- Ca4V3O10 (I4/mmm): PBEsol+DMFT largest long-lived d-shell local moment in the paramagnetic state 0.776 μ_B, largest unscreened (instantaneous) d-shell local moment 1.695 μ_B, quasi-particle mass in units of the bare band mass 2.019
- MgSc4Se5 (I4/m): DFT-r2SCAN Sc 3d PDOS at E$_F$ (states/eV/Sc atom) 1.16, Se 4p PDOS at E$_F$ (states/eV/Se atom) 0.062
- ZrGa/GaP (110) interface: DFT-r2SCAN interface energy E$_{int}$ 0.14 J m⁻²
- Fe$_7$Mg$_2$O$_{12}$ (C2/c): r2SCAN+U saturation magnetization 0.21 T
- CdSrTlBr$_5$ (C2/c): r2SCAN+rVV10 computed direct band gap 4.03 eV, computed SOC-corrected band gap 3.88 eV
- ScSbSe (P4/nmm): Eliashberg theory (on r2SCAN's linear response, with PBEsol's spin-orbit correction) Sommerfeld coefficient γ (r2SCAN, SOC-corrected where applicable) 3.91 mJ/(mol K²), anisotropic Eliashberg T$_c$ (r2SCAN, with any spin-orbit correction) 0.4 K, electron-phonon coupling constant λ 0.32, r2SCAN superconducting transition temperature from isotropic Eliashberg theory including any spin-orbit correction 0.0 K, λ × mean-squared phonon energy from r2SCAN (SOC correction included, if any) 120 meV², electron-phonon-coupling-weighted log-average phonon energy 16.6 meV
- CuMnHf$_4$P$_2$ (Pm): DFT-r2SCAN total magnetic moment per atom 0.3 μ_B/atom
- Os$_2$MnO$_6$ (C2/m): DFT-r2SCAN (remark: with spin-orbit coupling) E$_{hull}$ (compound itself excluded from the hull) 43 meV/atom
- CmVO3 (Pnma): r2SCAN+U total moment μ$_{tot}$ 5 μB per formula unit, saturation magnetization 0.99 T
- UBi$_2$Na$_3$Te$_6$ (C2/m): r2SCAN+rVV10 shifted to the HSE06 gap computed onset energy in excess of the band gap E$_g$ 0.13 eV, direct-transition absorption onset at α = 10 × 10⁴ cm⁻¹ 3.22 eV, direct-transition absorption coefficient α(589 nm) 6.6 per μm, ideal solar conversion efficiency of a 0.5 micron thick PV cell without phonon-assisted absorption 26.0 %
- hexagonal lanthana, O$_{\mathrm{i}}$-H$_{\mathrm{i}}$ associate: PBE0 E$_b$ (H$_{\mathrm{i}}$[+1] + O$_{\mathrm{i}}$[0] ⇌ (H$_{\mathrm{i}}$–O$_{\mathrm{i}}$)[+1], positive means attraction) 0.00 eV, E$_b$ (H$_{\mathrm{i}}$[+1] + O$_{\mathrm{i}}$[-2] ⇌ (H$_{\mathrm{i}}$–O$_{\mathrm{i}}$)[-1], positive means attraction) 0.89 eV
- C$_5$H$_6$IN$_3$O$_2$ (P2$_1$2$_1$2$_1$), at 1 gigapascals: MN12-SX computed E$_g$^dir 2.536 eV [observed: C5H6IN3O2 (P212121) at ambient pressure: optical gap = 2.53 eV (UV-Vis transmission cutoff)]